First-principles data

Formula	Space group	System	Theory	Remark	Result	measured
rock-salt titanium nitride	Fm-3m, cubic	ε_[110] = -1.2%, uniaxial	DFT-PBEsol	-	lowest optical phonon frequency at Γ (imaginary shown as negative) 530.5 1/cm; electron-phonon coupling constant λ 0.664; mean free path l$_{e}$ of conduction electrons at 300 K 4.455 nm	-
Hf$_{2}$TiSiO$_{8}$	I-4m2, tetragonal	ε_[110] = +2.4%, uniaxial	optB88-vdW	-	computed minimum direct energy gap 3.591 eV	-
CeNi$_{2}$	I4/mmm, tetragonal	-	DFT-PBE	-	formation energy -0.35 eV atom⁻¹	-
CsLiAuSCl	Pnma, orthorhombic	-	DFT-r2SCAN	-	V/N 32.2 Å3/atom	-
LiTiPdIn	F-43m, cubic	-	DFT-r2SCAN	-	mass density 7.23 g/cm^3; energy above the convex hull of competing phases -22 meV per atom; cohesive energy 3.71 eV atom⁻¹	-
B2 RhAl	Pm-3m	-	RPBE	-	polarization-averaged intraband plasma energy 4.780 eV; direction-averaged ρλ 17.36 10⁻¹⁶ Ω m²	-
Tl$_{2}$Bi$_{2}$MgTe$_{5}$	P3m1, trigonal	-	r2SCAN with spin-orbit coupling	-	single-axis share of the spin texture at the conduction band minimum in r²SCAN 50 %; valley splitting Δ$_{v}$ of the valence band edge at the r²SCAN level 0.000 meV	-
Ca$_{2}$MnVO$_{6}$	P2$_{1}$/c, monoclinic	-	r2SCAN+U	-	net spin moment 0.40 μ_B/atom	-
Na$_{2}$Fe$_{2}$Cl$_{9}$	P-1, triclinic	-	r2SCAN+rVV10	-	formation energy -1.29 eV atom⁻¹	-
ZrTe$_{2}$ (zirconium ditelluride)	Fd-3m, cubic	-	DFT-r2SCAN	-	mass density 5.91 g/cm^3; energy above the convex hull of competing phases 20 meV per atom; cohesive energy 4.46 eV atom⁻¹; N(E$_{F}$) 0.05 per eV per atom	ZrTe2 (P-3m1): density = 6.38 g/cm³, cohesive energy = 4.58 eV per atom (heats of formation)
SrSbO$_{2}$Cl	Cmmm, orthorhombic	-	r2SCAN+rVV10	-	mass density 4.77 g/cm^3; energy above the convex hull of competing phases 80 meV per atom; cohesive energy 4.66 eV atom⁻¹	-
LaSi$_{2}$TaO$_{8}$	I-4m2, tetragonal	-	PW91	doubtful	directional harmonic mean hole mass ⟨1/m$_{h}$*⟩⁻¹ 1.256 mₑ	-
ilmenite-type magnesium metasilicate	-	-	DFT-r2SCAN	-	mass density 3.80 g/cm^3; cohesive energy 5.94 eV atom⁻¹	density = 3.8 g/cm³ (akimotoite)
NaFeAs (sodium iron arsenide)	P4/nmm, tetragonal	-	PET-OMAD-S (machine-learned potential)	-	Hill-averaged shear modulus G$_{H}$ 30.89 GPa; Hill-averaged Young's modulus 76.44 GPa; C$_{11}$ 110.8 GPa; C$_{12}$ 28.53 GPa; C$_{13}$ 30.74 GPa; C$_{33}$ 56.06 GPa	-
ThIr$_{2}$Al	R-3m, rhombohedral	-	DFT-r2SCAN	-	energy above the convex hull of competing phases 57 meV per atom; N(E$_{F}$) 0.49 per eV per atom	-
LaCo$_{2}$B$_{2}$N	I4/mmm, tetragonal	-	DFT-r2SCAN	-	ρ(300 K) 22.7 micro-ohm cm	-
NaTaMoO6	R3	-	DFT-r2SCAN	-	net spin moment 0.00 μ_B/atom	-
ThSi	Cmcm	(111) surface	DFT-PBE	-	vacuum work function 3.41 eV	-
Al$_{6}$InGeP$_{6}$As$_{2}$	P1, triclinic	dopants far apart	DFT-r2SCAN	-	computed largest gap near E$_{F}$ 1.011 eV; computed ε(lowest unoccupied) − ε(highest occupied) 0.000 eV	-
MgZn$_{2}$O$_{3}$	I-4m2, tetragonal	biaxial ε$_{∥}$ = +2%, (100) plane	DFT-PBEsol	-	lowest optical phonon frequency at Γ (imaginary shown as negative) 116.8 1/cm; Tr(κ$_{L}$)/3 at 300 K 28.96 W m-1 K-1; lattice thermal conductivity perpendicular to the c axis at 300 K 31.98 W m-1 K-1; Tr(κ$_{L}$)/3 at 300 K with zero isotopic mass variance 30.90 W m-1 K-1	-
gamma-lithium metaborate	-	-	rev-vdW-DF2	-	computed minimum direct band gap 7.43 eV	LiBO2 (P21/c): optical gap = 7.56 eV (vacuum-UV transmission cutoff)
alpha-titanium	P6$_{3}$/mmc, hexagonal	pressure: 3 GPa	PET-MAD-S 1.6 (machine-learned potential)	-	lowest optical phonon frequency at Γ (imaginary shown as negative) 113.2 1/cm	-
GaP with 5×10¹⁶ cm⁻³ Zn at +0.52% strain	-	-	VASP (r2SCAN)	-	dopant ionisation energy 53.6 meV; root-mean-square radius 2.14 nm; carrier freeze-out point 162 K	-
CaRhAs	Pnma, orthorhombic	-	DFT-r2SCAN	-	energy width of the hyperbolic regime 0.00 eV; chroma in the L*a*b* color space 6; lightness in CIE L*a*b* colour space 66; a* (redness/greenness) 6; b* 2; smallest principal value of ħω_p 2.03 eV	-
antiperovskite Fe$_{3}$RhN	Pm-3m, cubic	-	DFT-PBE	-	computed band gap 0.00 eV	-
ordered W$_{0.8}$Mo$_{0.2}$	R-3m, rhombohedral	-	DFT-PBEsol	-	ρ(300 K) 5.4 micro-ohm cm	-
CsLiAg$_{2}$Po$_{2}$	C2/m, monoclinic	-	r2SCAN+rVV10	-	mass density 6.91 g/cm^3; cohesive energy 2.85 eV atom⁻¹	-
3R-Nb$_{2}$CS$_{2}$	-	-	r2SCAN, from the optical spectrum	-	intraband plasma energy ħω_p 2.17 eV	-
ZrNiAl	P-62m, hexagonal	-	DFT-r2SCAN	-	mass density 6.18 g/cm^3; energy above the convex hull of competing phases -60 meV per atom; cohesive energy 5.32 eV atom⁻¹; N(E$_{F}$) 0.34 per eV per atom	-
ordered ZnSe$_{0.5}$Te$_{0.5}$	P-4m2, tetragonal	uniaxial [001] strain of +3%, laterally clamped	Stillinger-Weber (force field)	-	energy relative to the unstrained structure 7.101 meV per atom; uniaxial stress (tension positive) 2.913 GPa	-
ordered Ga$_{0.5}$Al$_{0.5}$N	R3m, rhombohedral	-	HSE06+D3	-	net spin moment 0.00 μ_B/atom	-
rock-salt barium sulfide	-	-	DFT-HSE06	-	computed band gap 3.08 eV	band gap = 3.81 eV (an indirect gap, at an unstated temperature)